DFT results

formula, space group, system, measured, functional, share of the lattice thermal conductivity that is tunnelling between modes at 300 K by the Boltzmann equation in a learned potential [%], share of the heat-carrying phonons' scattering that is by four-phonon collisions at 300 K by the Boltzmann equation in a learned potential [%], free path beyond which half of the heat is carried at 300 K by the Boltzmann equation in a learned potential [nm], lattice thermal conductivity along a at 300 K by the Boltzmann equation in a learned potential [W/(m K)], lattice thermal conductivity along b at 300 K by the Boltzmann equation in a learned potential [W/(m K)], lattice thermal conductivity along c at 300 K by the Boltzmann equation in a learned potential [W/(m K)]
rhombohedral CaHgO2, R-3m, temperature: 300, -, "Boltzmann equation in PET-MAD, on a structure that the potential relaxed and DFT didn't", 1.21, 6.2, 32.6, 11.79, 11.79, 16.47
ZnGeN2, P-4m2, "temperature: 300, grain: 20", -, "Boltzmann equation in PET-MAD, on a structure that the potential relaxed and DFT didn't", 0.15, 3.3, 214.8, 75.82, 75.82, 63.93
GeO2, Pbcn, "temperature: 300, grain: 20", "GeO2 (P42/mnm): thermal conductivity = 52.9 W/(m K) (film, 1100 nm, along c, 300 K, time-domain thermoreflectance)", "Boltzmann equation in PET-MAD, on a structure that the potential relaxed and DFT didn't", 1.52, 1.7, 67.2, 30.31, 24.68, 30.59
tetragonal Cu2LiSe4V, P-42m, temperature: 300, -, "Boltzmann equation in PET-MAD, on a structure that the potential relaxed and DFT didn't", 1.01, 16.7, 72.7, 7.26, 7.26, 2.29